DFT results

[a Pourbaix diagram (r2SCAN, with tabulated energies of ions and oxides)] LiNiAl2 (space group Fm-3m), pH: 7: Pourbaix decomposition energy at pH 7 and 1.23 V = 5.31 eV per atom, atomic fraction lost to dissolution or gas evolution at pH 7 and 1.23 V (excluding O and H) = 50 %
[r2SCAN+U] Mg14MnTiO16 (space group Pmmm): largest sphere-integrated spin magnetisation = 4.14 μ_B
[r2SCAN] Sc4Pt2AgAu (space group R-3m): density of states at the Fermi energy including spin-orbit interaction = 0.61 per eV per atom
[r2SCAN shifted to the HSE06 gap] Ca4Ta2O9 (space group Pbcn): refractive index in the long-wavelength limit = 1.89, electronic contribution to the dielectric constant = 3.57, 589 nm refractive index = 1.92, optical birefringence (λ → ∞) = 0.066, birefringence at 589 nm = 0.070, reciprocal dispersive power = 43